Simulation summary

| crystal | space group | case | functional | remark | formation energy from the elements [eV/atom] | experimental value |
|---|---|---|---|---|---|---|
| ruthenium aluminide | I41/amd | - | HSE06 hybrid DFT | doubtful: it includes the strain energy of another functional's geometry | -0.42 | RuAl (Pm-3m): formation enthalpy = -109 kJ/mol (calorimetry) |
| LiNbS2 | P-6m2 | - | r2SCAN meta-GGA | - | -1.48 | - |
| Al4C2.875Si0.125 | R-3m | configurationally random alloy | r2SCAN meta-GGA | - | -0.14 | - |
| ZrTi2NbN4 | P2/m | - | r2SCAN meta-GGA | - | -1.71 | - |
| AgAlTe2 | I-42d | - | rev-vdW-DF2 | - | -0.32 | - |
| K2CoBr4 | P21/m | - | r²SCAN+U+rVV10 | - | -1.43 | - |
| Tl2AgBiCl6 | P21/c | - | r²SCAN+rVV10 | - | -1.14 | - |
| Ga2BP3 | Imm2 | - | DFT-LDA | doubtful: it includes the strain energy of another functional's geometry | -0.27 | - |
| CaGa | I4/mmm | - | r2SCAN meta-GGA | - | -0.51 | - |
| MoWTl2O8 | Immm | - | DFT (PBEsol) | - | -1.47 | - |
| PtPdTl | C2/m | - | r2SCAN meta-GGA | - | -0.14 | - |
| hydrogen trititanate | C2/m | - | B3LYP | - | -2.72 | - |
| Ca2ZnSiTe | P63/mmc | - | HSE06 hybrid DFT | - | -0.99 | - |
| CuVO(SeO3)2 | P21/c | - | r²SCAN+U | - | -1.31 | - |
| InAlS3 | Cmc21 | - | r²SCAN+rVV10 | - | -1.01 | - |
| Fe3Co3Ni2 | P2/m | 1 + 1 superlattice | DFT (PBEsol) | - | 0.02 | - |
| LuFeC | P42/mmc | - | r2SCAN meta-GGA | - | -0.27 | - |
| Cs2MoBr6 | P-3m1 | - | MS-PBEl | doubtful: it includes the strain energy of another functional's geometry | -1.18 | - |
| Li3CoMnO6 | C2 | - | r²SCAN+U | - | -1.68 | - |
| Ru2MnSn | Fm-3m | - | r2SCAN meta-GGA | - | -0.22 | - |
| Cs2CoO3 | Cmcm | - | r2SCAN meta-GGA | - | -1.45 | - |
| CaCdSiS4 | Ama2 | - | r²SCAN+rVV10 | - | -1.28 | - |
| Sc3Pd2Ni | P4/mmm | - | DFT-LDA | doubtful: it includes the strain energy of another functional's geometry | -0.76 | - |
| SrLa2HfO6 | R-3 | - | SevenNet-l3i5 (machine-learned potential) | - | -3.34 | - |
| Ag2GeS3 | Cmc21 | - | HSE06+D3 | - | -0.28 | formation enthalpy = -198 kJ/mol (298 K, EMF) |
| VRuNi2 | P4/mmm | - | HSE06 hybrid DFT | - | -0.14 | - |
| Nb2WReTe8 | Pmm2 | - | N12 | doubtful: it includes the strain energy of another functional's geometry | -0.27 | - |
| Ag2Hg2GeO5 | P2/c | - | r²SCAN+rVV10 | - | -0.75 | - |
| Tl4PoO | P21/m | - | r²SCAN+rVV10 | - | -0.41 | - |
| Si3Ge2Sn | P3m1 | - | DFT-LDA | - | 0.09 | - |
| Zn6SnS3Se4 | Cm | - | DFT (PBEsol) | - | -0.50 | - |
| K2CdSiTe4 | Fmm2 | - | r2SCAN meta-GGA | - | -0.72 | - |